{"formula": "cubic diamond (carbon)", "case": "on the r2SCAN structure", "expt.": "refractive index 2.41 (diamond, red light); C (graphite, P63/mmc): size of the birefringence 0.5 (single crystal)", "xc": "r2SCAN with independent particles and r2SCAN's gap, at long wavelengths", "refractive index": 2.39, "birefringence": 0.000}
{"formula": "YNi2Tl intermetallic", "sg": "Pmma", "xc": "r2SCAN", "permittivity at 633 nm (ε1)": -5.0, "permittivity at 633 nm (ε2)": 18}
{"formula": "Na3CePu3S8", "sg": "R-3m", "xc": "r2SCAN+rVV10", "field gradient Vzz (Na) [×10²¹ V/m²]": -0.069, "field gradient's asymmetry (Na)": 0.10, "quadrupole coupling size (Na) [MHz]": 0.173, "highest NQR line (Na) [MHz]": 0.087}
{"formula": "Hf2V2C3 (hafnium vanadium carbide)", "sg": "R-3m", "xc": "r2SCAN", "shear modulus [GPa]": 104, "Young's modulus [GPa]": 271}
{"formula": "muriate of potash", "expt.": "C44 6.27 GPa (sylvite, single crystal, 298 K)", "xc": "r2SCAN", "elastic constant C33 [GPa]": 46.3, "elastic constant C44 [GPa]": 6.5, "elastic constant C66 [GPa]": 6.5}
{"formula": "K2YbMoO4(PO4)", "sg": "Ibca", "xc": "r2SCAN", "effective density of valence states at 300 K [per cm³]": 8.2e+20, "distance to the next valence band of its spin [eV]": 0.00, "distance to the valence top of the other spin [eV]": 0.25}
{"formula": "La2SiO4Se", "sg": "Pbcm", "case": "Se-on-O antisite defect, site 8e at 0.45 0.23 0.62", "xc": "r2SCAN with HSE06 band edges", "remark": "further charges may be stable", "emission width at 300 K (electron capture at charge +1) [eV]": 0.55}
{"formula": "Ta2SnO6", "sg": "C2/m", "expt.": "Ta2SnO6 (Cc): volume 12.85 Å³/atom (diffraction)", "xc": "HSE06", "volume [Å³/atom]": 14.6}
{"formula": "2H-LiTaSe2", "xc": "r2SCAN shifted to the HSE06 gap", "calculated onset above band gap [eV]": 0.78, "onset of direct absorption at 10 per μm [eV]": 1.85, "direct absorption at 589 nm [per μm]": 14, "efficiency of an ideal solar cell 0.5 μm thick by direct absorption [%]": 12.8}
{"formula": "Eu2AtBr3", "sg": "P6_3mc", "xc": "r2SCAN+rVV10", "effective density of valence states at 300 K [per cm³]": 1e+21, "distance to the next valence band of its spin [eV]": 0.00, "distance to the valence top of the other spin [eV]": 2.46}
{"formula": "AgBiP2S6", "sg": "P-1", "xc": "LDA", "formation energy [eV/atom]": -0.30}
{"formula": "E-phase TiNiSi", "case": "+1.2% shear strain between [010] and [001]", "xc": "PBEsol", "density of states within about 0.4 eV of the Fermi level [states/eV per atom]": 0.533, "energy relative to the unstrained cell [meV/atom]": 0.706, "shear stress [GPa]": 1.472}
{"formula": "melt-quenched amorphous Si–O (33.3 at.% Si and 66.7 at.% O)", "case": "Cl incorporated on the O site", "xc": "HSE06", "remark": "this method failed its lab check; a learned potential made the glass; HSE06 spreads holes too much in silica; the carrier often lies away from the defect", "standard deviation over sites of the transition level above valence band (+1/0) [eV]": 0.20}
{"formula": "Ti4Ni2Ga5 intermetallic", "sg": "P2/m", "xc": "r2SCAN", "shear modulus [GPa]": 72.2, "Young's modulus [GPa]": 183, "Poisson ratio": 0.27, "density [g/cm³]": 6.70, "hydrostatic bulk modulus [GPa]": 129, "universal anisotropy index": 0.31}
{"formula": "LaMgGa2", "sg": "Pnma", "xc": "r2SCAN", "plasma frequency [eV]": 2.67, "rms Fermi velocity [×10⁵ m/s]": 3.90, "resistivity times mean free path [×10⁻¹⁶ Ω m²]": 29.6, "lowest plasma frequency [eV]": 2.39, "highest plasma frequency [eV]": 3.07, "resistivity times mean free path along best axis [×10⁻¹⁶ Ω m²]": 21.8}
{"formula": "Ta2Nb3Mo intermetallic", "sg": "Cmmm", "xc": "r2SCAN", "interband ε2 (3 eV)": 20, "interband ε2 (5 eV)": 21}